Formula & Symmetry & Case & Theory & Remark & Volume [Å³/atom] & expt. \\
\hline
C$_{10}$H$_{10}$Br$_2$N$_2$ & P$\bar{1}$, no. 2 & at 4 GPa & HSE06+D3(BJ) & - & 9.6 & - \\
Ba2Si5N8 & Pmn21 & - & hybrid DFT (HSE06) & - & 12.6 & - \\
HfTaB4 & Immm & - & r2SCAN+D3(BJ)-ATM+SOC & - & 9.4 & - \\
Co3Ga2Al & P4/mmm & - & DFT (r2SCAN) & - & 11.4 & - \\
C$_3$H$_{10}$NI & P2$_1$/m, no. 11 & - & r2SCAN+rVV10 & - & 10.0 & volume 10.52 Å³/atom (93 K, diffraction) \\
KHoIn2I6 & R3 & - & r2SCAN+rVV10 & - & 44.1 & - \\
RuSiO$_6$ & P$\bar{1}$, no. 2 & - & r2SCAN+U+rVV10 & - & 12.9 & - \\
AuAgIn2 & P3m1 & at 4 GPa & MACE-MPA-0 (machine-learned potential) & - & 20.7 & - \\
AgMnSe$_2$ & P$\bar{3}$m1, no. 164 & - & DFT (r2SCAN) & - & 20.3 & - \\
BaMgCuSn2 & I-4m2 & - & DFT (r2SCAN) & - & 26.5 & - \\
Ce$_6$MnSi$_2$S$_{14}$ & P3, no. 143 & - & DFT (r2SCAN) & - & 22.8 & - \\
CaBi$_2$O(BO$_3$)$_2$ & Pnma, no. 62 & - & r2SCAN+rVV10 & - & 12.5 & - \\
MnP-type nickel monogermanide & - & under uniaxial strain of +1% in the [001] direction & hybrid DFT (HSE06) & - & 13.2 & unstrained NiGe (Pnma): volume 13.40 Å³/atom (diffraction) \\
strontium aluminum niobate & Fm$\bar{3}$m, no. 225 & -0.5% (110) biaxial strain & DFT (r2SCAN) & - & 11.7 & - \\
MgRhPt3 & Cmcm & - & DFT (r2SCAN) & - & 14.9 & - \\
BaSrBi$_4$O$_8$ & Cm, no. 8 & - & HSE06+D3 & doubtful: it relaxed to a cell whose proportions differ from the given one's by over 8% & 20.0 & - \\
Hg$_3$Zn$_4$Se$_7$ & R3, no. 146 & - & r2SCAN+rVV10 & - & 25.0 & - \\
Li$_4$Cr$_3$V$_3$O$_{12}$ & P$\bar{1}$, no. 2 & - & r2SCAN+U & - & 9.6 & - \\
Pt$_3$Sb$_2$ & Ibam, no. 72 & - & DFT (r2SCAN) & - & 19.3 & - \\
ZrTiGe & I4/mmm, no. 139 & - & DFT (r2SCAN) & - & 18.3 & - \\
TaMnGe & P$\bar{6}$2m, no. 189 & - & DFT (r2SCAN) & - & 15.0 & - \\
Ta$_8$Co$_3$NiAl$_{12}$ & R$\bar{3}$m, no. 166 & at 7.5 GPa & DFT (r2SCAN) & - & 14.0 & - \\
Ru$_2$NiAl$_3$ & Cmmm, no. 65 & - & DFT-LDA & - & 12.5 & - \\
Ba4Zn6TlSiSn8 & I-42m & - & hybrid DFT (HSE06) & - & 26.8 & - \\
Ba$_2$Pt$_4$Sb$_3$As & P$\bar{4}$m2, no. 115 & - & DFT (r2SCAN) & - & 23.6 & - \\
Mg$_2$In$_6$Ga & C2/m, no. 12 & - & DFT (r2SCAN) & - & 24.4 & - \\
Ca3CdZnAs2S2 & P21/m & - & r2SCAN+rVV10 & - & 22.6 & - \\
RuGe$_2$Al$_6$ & P$\bar{6}$2m, no. 189 & - & hybrid DFT (HSE06) & - & 16.4 & - \\
Sc3CuSe & Cmcm & - & DFT (r2SCAN) & - & 20.8 & - \\
RbSnF$_5$ & C2/c, no. 15 & - & DFT (r2SCAN) & - & 21.0 & - \\
Mn$_2$Ge & P6$_3$/mmc, no. 194 & under uniaxial strain of -3% in the [0001] direction & mBEEF & doubtful & 13.1 & - \\
NdCuAl3 & I4mm & - & DFT (r2SCAN) & - & 18.9 & - \\